We ran r2SCAN+rVV10 on zirconium titanate (No. 7) and found that its incompressibility is 212 GPa. When ZrTiO4 (columbite-type (alpha-PbO2), disordered cations, Pbcn) is measured, the bulk modulus is 144 GPa (ceramic, 300 K, high-pressure x-ray diffraction). We ran r2SCAN on InAl3PAs3 (No. 25) (remark: without LO-TO splitting) and found that its highest-frequency Γ mode without LO–TO splitting is 420 1/cm. We ran Boltzmann equation in PET-MAD, on a structure that the potential relaxed and DFT didn't, with Al's mass set to 121.8 on Ca2AlSbO6 (No. 146) (temperature: 300, mass of: Al, mass: 121.8) and found that its MLIP-BTE ⟨κl⟩ at room temperature with one element assigned a different mass is 7.89 W/mK, its maximum directional κ_lat at room temperature from the phonon BTE with an ML potential and an artificial mass for one element is 8.66 W/mK, its phonon thermal conductivity κph in the lowest-κ direction at room temperature, from the Boltzmann equation with an ML potential and a modified mass for one element is 6.35 W/mK, its ratio of maximum to minimum directional lattice thermal conductivity at room temperature from the Boltzmann transport equation with a machine learning potential and a modified atomic mass for one element is 1.36, its isotopically pure κ_lat at room temperature (orientational average, phonon BTE, machine-learned force field, mass substitution on one element) is 7.91 W/mK and its MLIP-BTE average phonon linewidth normalized by frequency at room temperature with mass substitution on one element is 2.07 %. We ran r2SCAN on Ra2ScCmO6 (No. 225) and found that its magnetic moment per Cm site is 5.07 Bohr magnetons. When Sc4SnC2Se (No. 187) is calculated with r2SCAN+D3(BJ)+SOC (remark: doubtful: it includes the strain energy of another functional's geometry), the formation enthalpy is -1.2 eV per atom. When a Cl atom occupying an O lattice site (Cl_O) in strontium yttrate (No. 63) (growth environment most conducive to this defect, lattice site 4c (0, 0.45, 0.25)) is calculated with r2SCAN with HSE06 band edges, the formation energy with the Fermi level at midgap is 0.15 eV. We ran r2SCAN on Sr2VO3(PO4) (No. 8) and found that its mean atoms-in-molecules (AIM) basin volume for Sr is 18.0 Å^3, its mean atoms-in-molecules (AIM) basin volume for V is 7.7 Å^3, its mean atoms-in-molecules (AIM) basin volume for P is 2.9 Å^3 and its mean atoms-in-molecules (AIM) basin volume for O is 17.8 Å^3. We ran r2SCAN on ScPtZn2 (Pmmn) and found that its shear modulus G is 47.4 GPa, its elastic modulus is 126 GPa, its Poisson's ratio ν is 0.33, its mass density is 9.88 g/cm³, its K is 120 GPa and its universal anisotropy factor AU is 0.90. We ran r2SCAN+rVV10 on amorphous Te-Sb-Ge (36 at.% Sb and 10 at.% Ge, balance Te) (remark: a learned potential made the glass) and found that its harmonic specific heat at 500 K is 0.206 J/(g K) and its harmonic specific heat at 600 K is 0.207 J/(g K). When TiTaRe2 (Fm-3m) is calculated with r2SCAN, the shear modulus G is 125 GPa and the elastic modulus is 325 GPa. When In3Te2Se2 (No. 12) is calculated with PBEsol, the mass density is 6.57 g/cm³, the E_hull (compound itself excluded from the hull) is 14 meV/atom and the DOS at the Fermi level is 0.21 per eV per atom. When Cmcm Pd3Te2(010) on Fd-3m MgAl2O4(110) is calculated with r2SCAN+rVV10 (remark: this method failed a lab check: work of separation), the interface separation energy is 0.851 J/m2. When the germanium(001)–ErPt2 interface is calculated with r2SCAN, the interface energy is 0.43 J/m2. When Ba3Fe2TeO9 (No. 186) (300 K) is calculated with r2SCAN+U, the median mean free path (MFP) of heat-conducting phonons is 22 nm, the median heat-carrier speed is 2.5 km s⁻¹ and the median heat-carrier lifetime is 7.2 ps. We ran r2SCAN+rVV10 with HSE06 band edges on a missing Te atom (V_Te) in Sn3TeSe8 (No. 166) (under the most favorable growth conditions for the defect) and found that its formation energy with the Fermi level at midgap is 1.50 eV. We ran r2SCAN+rVV10 on amorphous SiYZrON (20.1 at.% Si, 9.1 at.% Y, 8.7 at.% Zr, 43.4 at.% O and 18.6 at.% N) (remark: a learned potential made the glass) and found that its ρ is 4.05 g/cm³. When CaAgScTe3 (No. 11) is calculated with r2SCAN+rVV10, the distance to the convex hull is 15 meV/atom, the energy of cohesion is 4.10 eV per atom, the mass density is 5.76 g/cm³ and the formation energy with SOC is -1.240 eV per atom. When V2I3Br3 (Pm) is calculated with r2SCAN+U+rVV10, the formation enthalpy is -0.8 eV per atom. We ran r2SCAN-L on TaW2S4Se2 (No. 8) and found that its N(E) within ~0.4 eV of EF is 0.300 states/eV per atom. When Cs2RbTiBr6 (No. 59) is calculated with r2SCAN+U+rVV10 shifted to the HSE06 gap, the computed absorption onset relative to the band gap is 0.31 eV, the threshold energy for direct absorption of 10 per micrometer is 4.25 eV, the α_dir(589 nm) is 0.00 per μm and the limiting efficiency of a 0.5-micrometre-thick solar cell based on the direct absorption spectrum is 1.2 %. When a Be atom occupying an Al lattice site (Be_Al) in wurtzite aluminium antimonide is calculated with HSE06, the (0/−) charge transition level above the VBM is 0.05 eV and the (0/−) charge transition level below the CBM is 1.59 eV. We ran r2SCAN on VFeCoGe (No. 216) and found that its site-resolved magnetic moment (V) is -0.14 Bohr magnetons, its site-resolved magnetic moment (Fe) is 1.13 Bohr magnetons and its site-resolved magnetic moment (Co) is 1.21 Bohr magnetons. We ran r2SCAN on Sc6PSe5 (No. 12) and found that its interband contribution to ε2 at 3 eV is 2.3 and its interband contribution to ε2 at 5 eV is 8.7. When Sr3RuN3 (P63/m) is calculated with r2SCAN, the Sr 4d partial density of states at the Fermi level per eV per Sr atom is 0.20, the Ru 4d partial density of states at the Fermi level per eV per Ru atom is 0.27 and the N 2p partial density of states at the Fermi level per eV per N atom is 0.085.